Crystal, Symmetry, System, Theory, V/N [Å³/atom], measured
Zr₂O₃(CO₃), "C2/m, no. 12", -, r²SCAN+rVV10, 12.8, -
perovskite BiRhO₃, -, -, r2SCAN meta-GGA, 12.2, -
MgHfZn₂, "Fm3̄m, no. 225", -, TPSS, 16.9, -
(GaₓAl₁₋ₓ)₂Se₃ (x = 0.75), "Cc, no. 9", substitutionally disordered alloy, r2SCAN meta-GGA, 25.2, -
rock-salt EuS, -, -, r²SCAN+rVV10, 24.8, volume = 26.58 Å³/atom (diffraction)
Mg₄CdS₅, "P3m1, no. 156", -, r2SCAN meta-GGA, 23.2, -
TlCeTeS, "R3m, no. 160", -, r²SCAN+rVV10, 32.2, -
AlSnTaO6, P21212, -, r²SCAN+rVV10, 10.6, -
BiNO₂F₆, "Cmmm, no. 65", under 1.5 GPa pressure, r²SCAN+D3(BJ), 13.0, -
RhAlCu₆, "P4/mmm, no. 123", -, r2SCAN meta-GGA, 12.1, -
RbYF4, Cmcm, no spin, r2SCAN meta-GGA, 20.9, -
(FeₓTi₁₋ₓ)₂O₃ (x = 0.75), "R3̄c, no. 167", substitutionally disordered alloy, r²SCAN+U, 10.3, -